Calculated properties

compound  space group  system  functional  volume [Å³/atom]  lab value
LuSbO4  Cmc21  -  r2SCAN meta-GGA  12.6  -
quartz (SiO2)  P3121  +1.2% biaxial strain in the (0001) plane  PET-OMAD-S (machine-learned potential)  13.2  unstrained SiO2 (P3221): volume 12.56 Å³/atom (diffraction)
Cu2W2O6Se  Fd-3m  -  r2SCAN meta-GGA  12.8  -
AlBN2  R3m  -  MS2  8.1  -
Be2SbI  I-42d  -  r²SCAN+rVV10  23.8  -
In2AlP3  I-4m2  -  PET-OMAD-S (machine-learned potential)  23.6  -
Ca2Pd2Ag  Immm  -  GGA-PBEsol  21.2  -
Ce3Mo2N6  I4/mmm  -  r2SCAN meta-GGA  13.8  -
alpha-Th  -  -  r²SCAN+rVV10  31.3  volume 32.86 Å³/atom (diffraction)
Zn3Sb2  P42/nmc  -  DFT-LDA  23.5  -
zinc-blende InP  F-43m  -  PBEsol+D3(BJ)  24.5  volume 25.27 Å³/atom (diffraction)
B2NAs  P-4m2  -1% biaxial strain in the (001) plane  PET-OMat-S (machine-learned potential)  9.6  -
NaLiO  C2/m  -  r2SCAN meta-GGA  11.2  -
NbVS4Cl4  C2  -  r²SCAN+rVV10  20.9  -
L12 TaIr3  -  -  DFT-LDA  14.3  volume 14.67 Å³/atom (diffraction)
Rb3NiO2(TeO3)  P-1  -  r2SCAN meta-GGA  21.9  -